First-principles data

At the HSE06+D3 level, Bi2ZnTiO6 (P4mm) shows a magnetic moment of 0.00 μB per atom.
According to a learned potential, harmonic, on a structure that the potential relaxed and DFT didn't, Na2BeSi3 (Pmma) has a lowest zone-center optical phonon frequency (MLIP, imaginary shown as negative) of 74 cm^-1, an ω_max(Γ) (MLIP, no LO-TO splitting) of 700 cm^-1, a lowest cell-doubling zone-boundary phonon frequency (MLIP, imaginary modes shown as negative) of 45 cm^-1, a MLIP minimum phonon frequency ω_min (negative if imaginary, otherwise 0) of 0 cm^-1, an upper limit of the phonon spectrum predicted by an ML potential of 700 cm^-1 and a mean phonon frequency ⟨ω⟩ (MLIP) of 259 cm^-1.
At the r²SCAN level, Zr2Ni (I4/mcm) (at 6 GPa) shows a cell volume per atom of 17.5 Å3/atom. Measurements on Zr2Ni (I4/mcm) at ambient pressure find a volume of 18.47 Å³/atom (diffraction).
According to PBE, La3Co2Ta2O12 (P1) has a crystal density of 7.18 g cm⁻³, an energy relative to competing phases of 129 meV/atom, an E_coh of 6.64 eV/atom and a Fermi-level density of states of 0.40 per eV per atom.
At the r2SCAN+rVV10 level, In3ICl2 (C2/m) shows a formation energy from the elements of -0.83 eV/atom.
At the PBEsol level, α-Sn (Fd-3m) (at 4 GPa) (remark: without LO-TO splitting) shows a top zone-centre optical mode of 204 cm^-1. In experiments on Sn (diamond cubic (alpha-Sn), Fd-3m), the highest zone-centre phonon is 198 cm⁻¹ (film, 300 K, Raman spectroscopy).
At the r²SCAN level, PtTl2 (I4/mcm) shows an electrical resistivity at 300 K of 36.3 μΩ cm.
According to GW (G0W0@PBE), InAlN2 (P3m1) (+1.6% biaxial strain in the (0001) plane) has a computed minimum direct band gap of 1.903 eV. In experiments on Al0.5In0.5N (alloy, wurtzite, P63mc), the optical gap is 2.56 eV (film, sputtered on sapphire, degenerate n-type 10^20-10^21 cm-3, Burstein-Moss shifted).
According to r2SCAN+rVV10, CsRbCl2F2 (I4mm) has a magnetic moment of 0.00 μB per atom.
According to r2SCAN+rVV10, Tl2InBr3 (P-3m1) has a crystal density of 6.91 g cm⁻³, an energy relative to competing phases of 16 meV/atom and an E_coh of 2.83 eV/atom.
According to r²SCAN, FeCo2B3 (Pnma) has a computed electronic band gap of 0.00 eV.
According to PBEsol, NbW2 (P-3m1) has an electrical resistivity at 300 K of 3.6 μΩ cm.